{"compound": "rhombohedral FeCo₆", "space_group": "#148", "method": "r2SCAN meta-GGA", "net magnetization [μB/atom]": 2.05}
{"compound": "orthorhombic Mo₂Ag₃Co₃", "space_group": "#38", "system": "-1.5% uniaxial strain along [010]", "method": "DFT (PBEsol)", "net magnetization [μB/atom]": 0.01}
{"compound": "monoclinic TlNiCrS₃", "space_group": "#11", "method": "r2SCAN meta-GGA", "net magnetization [μB/atom]": 0.20}
{"compound": "cubic Y₅Se₆S₂", "space_group": "#212", "method": "r2SCAN meta-GGA", "net magnetization [μB/atom]": 0.00}
{"compound": "orthorhombic FeNp₂N₃", "space_group": "#71", "method": "r2SCAN meta-GGA", "net magnetization [μB/atom]": 0.73}
{"compound": "monoclinic CuSeO₃", "space_group": "#14", "method": "r2SCAN+U", "net magnetization [μB/atom]": 0.00, "measured": "CuSeO3 (Pnma): saturation moment per atom = 0.14 μB (powder, magnetometry)"}
{"compound": "trigonal Lu₃Cu₆ScIn₂O₁₂", "space_group": "#162", "method": "r2SCAN+U", "net magnetization [μB/atom]": 0.00}
{"compound": "monoclinic LaCeI₅", "space_group": "#11", "method": "r2SCAN+rVV10", "net magnetization [μB/atom]": 0.29}
{"compound": "cubic MnFe₂Ga(110) surface", "space_group": "#225", "system": "4.0 Å film", "method": "DFT (PBEsol)", "remark": "not the ground state; doubtful: the run may have ended in a false, metastable or unconverged electronic or spin state", "net magnetization [μB/atom]": 0.76}
{"compound": "hexagonal Zr₃CoAl₃Ge₂", "space_group": "#189", "method": "r2SCAN meta-GGA", "net magnetization [μB/atom]": 0.17}
{"compound": "rhombohedral MgCr₄S₈", "space_group": "#166", "method": "r2SCAN meta-GGA", "net magnetization [μB/atom]": 0.77}
{"compound": "monoclinic SnP₂S₆", "space_group": "#9", "method": "r2SCAN+rVV10", "net magnetization [μB/atom]": 0.00}
{"compound": "tetragonal NdCrAsO", "space_group": "#129", "method": "r2SCAN meta-GGA", "remark": "4f moments left out", "net magnetization [μB/atom]": 0.00}
{"compound": "monoclinic MgUF₅", "space_group": "#15", "method": "r2SCAN+U", "net magnetization [μB/atom]": 0.43}
{"compound": "orthorhombic MnFe₅CoNi", "space_group": "#71", "system": "+3% biaxial strain in the (001) plane", "method": "DFT-LDA", "net magnetization [μB/atom]": 1.98}
{"compound": "monoclinic Ba₃SrCa₂W₂O₁₂", "space_group": "#6", "method": "r2SCAN+rVV10", "net magnetization [μB/atom]": 0.00}
{"compound": "cubic Na₄SiTe₄", "space_group": "#215", "method": "SCAN", "net magnetization [μB/atom]": 0.00}
{"compound": "tetragonal Sc₄CoAg₃", "space_group": "#123", "method": "DFT (PBEsol)", "net magnetization [μB/atom]": 0.05}
{"compound": "cubic Ba₂BiHgO₆", "space_group": "#225", "method": "r2SCAN meta-GGA", "net magnetization [μB/atom]": 0.00}
{"compound": "rhombohedral NiCu₃", "space_group": "#166", "method": "r2SCAN meta-GGA", "net magnetization [μB/atom]": 0.09}
{"compound": "trigonal Li₂LuYFe₂H₁₂", "space_group": "#156", "method": "r2SCAN meta-GGA", "net magnetization [μB/atom]": 0.00}
{"compound": "monoclinic Sr₃Ce₂PaN₆", "space_group": "#12", "method": "r2SCAN meta-GGA", "net magnetization [μB/atom]": 0.08}
{"compound": "cubic Cs₂KZrCl₆", "space_group": "#225", "method": "r2SCAN+rVV10", "net magnetization [μB/atom]": 0.10}
{"compound": "orthorhombic IrPt", "space_group": "#59", "method": "revTPSS", "net magnetization [μB/atom]": 0.00}
{"compound": "orthorhombic SrAg₃F₆", "space_group": "#65", "method": "r2SCAN meta-GGA", "net magnetization [μB/atom]": 0.00}
{"compound": "Sc6Mg5Sn", "space_group": "Cmmm", "method": "r2SCAN meta-GGA", "net magnetization [μB/atom]": 0.00}
{"compound": "monoclinic Y₂MnFeO₆", "space_group": "#14", "method": "r2SCAN+U", "net magnetization [μB/atom]": 0.00}
{"compound": "KSe2", "space_group": "Fmmm", "method": "r2SCAN+rVV10", "remark": "the magnetic order is undecided", "net magnetization [μB/atom]": 0.04}
{"compound": "MnPt4Cu4", "space_group": "I4/mmm", "method": "r2SCAN meta-GGA", "net magnetization [μB/atom]": 0.51}
{"compound": "orthorhombic Ba₃Pd₂Sn₂", "space_group": "#57", "method": "r2SCAN meta-GGA", "net magnetization [μB/atom]": 0.00}
{"compound": "Rb2LaZn3F12", "space_group": "R-3m", "method": "r2SCAN meta-GGA", "net magnetization [μB/atom]": 0.06}
{"compound": "tetragonal Ta₅W₄Sb₃", "space_group": "#131", "method": "r2SCAN+rVV10", "net magnetization [μB/atom]": 0.00}